Simulation summary

compound  symmetry  case  method  remark  result  measured
Rb2AgVBr6  C2/m  -  r²SCAN+U+rVV10  -  maximum spin moment within an atomic sphere 1.87 μ_B  -
francium hydride  Fm-3m  -  the Wannier-Mott model (on r²SCAN's masses and permittivity)  -  Wannier-Mott exciton binding energy 0.328 eV; effective Bohr radius of the Mott-Wannier exciton 6.9 Å  -
zinc gallium selenide  P-42m  -  DFT-r2SCAN  -  pressure derivative of the band gap 80.2 meV/GPa; calculated slope of E_g versus the natural logarithm of volume -3.96 eV; calculated volume deformation potential of the minimum direct band gap -3.96 eV; bulk modulus (K) 49.4 GPa  ZnGa2Se4 (defect stannite, I-42m): bulk modulus 47 GPa (powder, 300 K, high-pressure X-ray diffraction)
Cd4Te3S  Pmm2  interstitial H (H_i)  DFT-HSE06  further charges may be stable  transition level ε(1+/1-) measured from the VBM 1.32 eV; transition level ε(1+/1-) measured down from the CBM 0.03 eV  -